First-principles data

alpha-zinc phosphide
functional: B3LYP
average volume per atom: 19.8 Å³/atom
experiment: volume 18.59 Å³/atom (diffraction)

CaAgSb in F-43m
functional: GGA-PBEsol
average volume per atom: 25.3 Å³/atom
experiment: CaAgSb (Pnma): volume 24.75 Å³/atom (diffraction)

hexagonal N2 Ta3 in P6₃/mmc
functional: r²SCAN
average volume per atom: 12.2 Å³/atom

rhombohedral Al1 Ba2 Ir1 in R3m
functional: rev-vdW-DF2
average volume per atom: 36.2 Å³/atom

cubic Ge1 O3 Si1 in Pm-3m
functional: HSE06
average volume per atom: 9.1 Å³/atom

Pd2InSn in Fm-3m
functional: r²SCAN
average volume per atom: 17.9 Å³/atom

tetragonal F1 H2 Mg1 Rb1 in P4/mmm, [110] axis strained uniaxially by +0.75%
functional: LDA
average volume per atom: 12.8 Å³/atom

tetragonal Mg1 Ni8 in I4/mmm
functional: MACE-MPA-0 (machine-learned potential)
average volume per atom: 11.4 Å³/atom

cubic Fe1 Nb1 in Pm-3m
functional: r²SCAN
average volume per atom: 14.6 Å³/atom

CaY2O4 in Fd-3m
functional: r²SCAN
average volume per atom: 15.8 Å³/atom

Sn2TaZrO6 in R3m
functional: r²SCAN
average volume per atom: 14.1 Å³/atom

trigonal Ca1 F6 Mn1 Sr1 in P312
functional: r2SCAN+U
average volume per atom: 15.6 Å³/atom

monoclinic C₆H₁₄O₅ in P2₁
functional: r2SCAN+rVV10
average volume per atom: 7.5 Å³/atom
experiment: volume 7.96 Å³/atom (150 K, diffraction)

InBi in Immm
functional: r2SCAN+rVV10
average volume per atom: 29.3 Å³/atom
experiment: InBi (P4/nmm): volume 29.88 Å³/atom (diffraction)

orthorhombic Na2 Pt1 Te2 in Cmc2₁
functional: r2SCAN+rVV10
average volume per atom: 26.8 Å³/atom

orthorhombic As1 B3 P1 Sb1 in Imm2, at a pressure of 3 GPa
functional: r²SCAN
average volume per atom: 14.1 Å³/atom